Computed values

At the DFT-r2SCAN level, Fe3AlSi2 (P6/mmm) shows a total magnetic moment per atom of 0.00 Bohr magnetons per atom.
At the DFT-HSE06 level, (H3O)SO3F (Pnma) shows a computed VBM–CBM gap of 7.77 eV.
According to r²SCAN+rVV10, Ba6Bi2AsS (P21/c) has a Vzz at the Bi nucleus of -12.8 ×10²¹ V/m², a bismuth electric field gradient (EFG) asymmetry parameter of 0.60, a Bi NQCC (absolute value) of 130 MHz, a Bi NQR frequency ν_NQR (highest line) of 21.1 MHz, a Vzz at the As nucleus of 3.58 ×10²¹ V/m² and an arsenic electric field gradient (EFG) asymmetry parameter of 0.98.
At the r²SCAN + SOC level, conduction-band electrons in monoclinic AlNbO4 (C2/m) shows a 300 K Seebeck coefficient when doped to 1e+18 carriers per cubic centimeter of -638 μV/K, a 300 K Seebeck coefficient when doped to 1e+19 carriers per cubic centimeter of -440 μV/K, a 300 K Seebeck coefficient when doped to 1e+20 carriers per cubic centimeter of -245 μV/K and a 300 K Seebeck coefficient when doped to 1e+21 carriers per cubic centimeter of -71 μV/K.
According to DFT-PBEsol, ordered Ge0.5Si4.5C (Pmm2) ([100] axis strained by +2.4%, remaining dimensions unchanged) has a lowest optical phonon frequency at Γ (imaginary shown as negative) of 80.70 1/cm.
At the DFT-r2SCAN level, Ti(Ca) in CaSnO3 (R-3) (substituted fraction x = 1/8) shows an a-axis lattice constant of 5.490 Å, a lattice constant c of 15.17 Å, a mean dopant-site bond length (CN = 6) of 2.247 Å and a relative change in mean atomic volume of -1.293 %.
At the r²SCAN+rVV10 level, LiScIn2Cl6 (Fm-3m) shows a VB1–VB2 splitting of 0.22 eV.
According to DFT-r2SCAN, Zr2CSe (R-3m) has a DOS(EF) of 0.26 per eV per atom.
At the r²SCAN + SOC level, K2Tl3AgBr6 (C2/m) shows a valence-band spin splitting Δv of 0.00 meV, an α (VB spin splitting) of 0.00 eV Å, a SOC-induced conduction-band spin splitting of 0.00 meV and a conduction-band spin-splitting constant α of 0.00 eV Å.
At the r²SCAN with HSE06 band edges level, N(O) in Sr6CaZr(BO3)6 (R-3) (18f site, fractional coordinates 0.04, 0.16, 0.38) shows a trap level Et − Ev (0/+) of 0.68 eV, a trap depth Ec − Et (0/+) of 5.40 eV, a trap level Et − Ev (-/0) of 2.26 eV and a trap depth Ec − Et (-/0) of 3.82 eV.
According to DFT-HSE06, WCo4Al3 (I4/mmm) (remark: without LO-TO splitting) has a maximum zone-center phonon frequency (no LO-TO splitting) of 373 1/cm.
According to DFT-HSE06, a nearest-neighbor S(O)–C(O) pair in β-Ga2O3 (remark: C_O–S_O(+4) may not be converged; the host may rearrange around C_O–S_O(+4)) has a binding energy Eb for C(O)^{••••} + S(O)^{×} ⇌ (C(O)-S(O))^{••••} (positive if bound) of -0.75 eV.
At the HSE06 + SOC level, Si0.71875Ge0.28125/Si0.4375Ge0.5625, coherently strained to (001)-oriented Si0.75Ge0.25 shows a CBO (Si0.4375Ge0.5625 relative to Si0.71875Ge0.28125) of 0.127 eV, a VBO (Si0.71875Ge0.28125 relative to Si0.4375Ge0.5625) of -0.289 eV, a computed bandgap of Si0.71875Ge0.28125 of 1.016 eV and a computed bandgap of Si0.4375Ge0.5625 of 0.854 eV.
According to DFT-r2SCAN, YZn2Ge2 (Cmcm) has a Bader volume averaged over Y sites of 15.5 Å^3, a Bader volume averaged over Zn sites of 14.7 Å^3 and a Bader volume averaged over Ge sites of 23.5 Å^3.
At the DFT-r2SCAN level, La2MnRu3As4 (P-4m2) (at the lattice parameters of La2MnCo3As4) shows a total magnetic moment per atom of 0.32 Bohr magnetons per atom.
According to DFT-r2SCAN, BaLaCuF7 (P1) (remark: the magnetic order is undecided) has a total magnetic moment per atom of 0.00 Bohr magnetons per atom.
According to DFT-r2SCAN, Ba2GaNbO6 (Fm-3m) has an electronic band gap at the r2SCAN level without SOC of 3.75 eV.
According to DFT-r2SCAN, TiZn6 (R-3m) has an average DOS within approximately ±0.4 eV of the Fermi level of 0.416 states/eV per atom.
At the HSEsol+SOC level, NbO (Pm-3m) shows a volume per atom of 12.1 A^3/atom. Experimentally, it has a volume of 12.44 Å³/atom (diffraction).
According to DFT-r2SCAN, U2Pd2In (P4/mbm) has a computed E_gap with SO coupling of 0.00 eV. As measured, U2Pd2In (P4/mbm) has a band gap of 0 eV (a metal, no gap).
According to DFT-r2SCAN, Mg8B5N10I (Imma) has an average on-site force constant of Mg of 170 N/m, an average on-site force constant of B of 602 N/m, an average on-site force constant of N of 418 N/m and an average on-site force constant of I of 39 N/m.
According to DFT-r2SCAN, the (010) facet of PdAuPb (Cmcm) has a surface formation energy of 0.52 J/m².
At the DFT-r2SCAN level, NaMg2V3O10 (P-1) shows an elastic constant C24 of 3.0 GPa, an elastic constant C25 of -4.8 GPa, an elastic constant C26 of -14.4 GPa, an elastic constant C34 of 2.7 GPa, an elastic constant C35 of -6.9 GPa and an elastic constant C36 of -0.4 GPa.
According to DFT-r2SCAN, Sc4Ti2C3S3 (C2/c) has a Bader volume averaged over Sc sites of 9.6 Å^3, a Bader volume averaged over Ti sites of 9.1 Å^3, a Bader volume averaged over C sites of 16.4 Å^3 and a Bader volume averaged over S sites of 21.9 Å^3.